Calculated properties

CHGNet 0.3.0 (machine-learned potential) run on Sr₂UMgO₆ in No. 225 (remark: without LO-TO splitting) finished: highest phonon wavenumber at q = 0 (without LO–TO splitting) = 772 cm^-1
LDA run on Sn2BiSbSe5 in R3m (remark: without LO-TO splitting) finished: highest phonon wavenumber at q = 0 (without LO–TO splitting) = 197 cm^-1
r²SCAN run on TiAu₂ in No. 191 (remark: without LO-TO splitting) finished: highest phonon wavenumber at q = 0 (without LO–TO splitting) = 170 cm^-1
HSE06 run on Zn₂GeO₄ in No. 62 (remark: without LO-TO splitting) finished: highest phonon wavenumber at q = 0 (without LO–TO splitting) = 839 cm^-1 [expt.: Zn2GeO4 (R-3): highest zone-centre phonon 802 cm⁻¹ (micro-Raman)]
LDA run on Ge₂STeSe₂ in No. 8 (remark: without LO-TO splitting) finished: highest phonon wavenumber at q = 0 (without LO–TO splitting) = 385 cm^-1
PBEsol run on Ga₅N₂As₃ in No. 160, pressure: 3 GPa (remark: without LO-TO splitting) finished: highest phonon wavenumber at q = 0 (without LO–TO splitting) = 617 cm^-1
r²SCAN run on RbHgAlF6 in P312, on the lattice of RbHgGaF6 (remark: without LO-TO splitting) finished: highest phonon wavenumber at q = 0 (without LO–TO splitting) = 548 cm^-1
PBEsol run on antiperovskite Ca₃SnO in No. 221, (111) in-plane biaxial strain of +0.75% (remark: without LO-TO splitting) finished: highest phonon wavenumber at q = 0 (without LO–TO splitting) = 289 cm^-1
r2SCAN+U run on NiTi₂O₂(PO₄)₂ in No. 14 (remark: without LO-TO splitting) finished: highest phonon wavenumber at q = 0 (without LO–TO splitting) = 1147 cm^-1
r²SCAN run on Ca4BiTe2Br in I4/mmm, at 2 GPa (remark: without LO-TO splitting) finished: highest phonon wavenumber at q = 0 (without LO–TO splitting) = 194 cm^-1
PET-OMAD-S (machine-learned potential) run on TiNbVBi in No. 139, (100) in-plane biaxial strain of -0.5% (remark: without LO-TO splitting) finished: highest phonon wavenumber at q = 0 (without LO–TO splitting) = 240 cm^-1
r²SCAN run on Rh₃Ag₂Sb in No. 164, under biaxial strain of +2.4% in the (0001) plane, other dimensions fixed (remark: without LO-TO splitting) finished: highest phonon wavenumber at q = 0 (without LO–TO splitting) = 201 cm^-1
HSE06 run on Sr₂Pd₄ZnGe₃ in No. 115 (remark: without LO-TO splitting) finished: highest phonon wavenumber at q = 0 (without LO–TO splitting) = 194 cm^-1
PBEsol run on Cu₂Tl₂Se₃S in No. 5, pressure: 4 GPa (remark: without LO-TO splitting) finished: highest phonon wavenumber at q = 0 (without LO–TO splitting) = 335 cm^-1
SevenNet-0 (machine-learned potential) run on MnFeCo₂Ni₄ in No. 25 (remark: without LO-TO splitting) finished: highest phonon wavenumber at q = 0 (without LO–TO splitting) = 271 cm^-1
HSE06+D3 run on InSiTe₃ in No. 162, under biaxial strain of +2.4% in the (0001) plane, other dimensions fixed (remark: without LO-TO splitting) finished: highest phonon wavenumber at q = 0 (without LO–TO splitting) = 497 cm^-1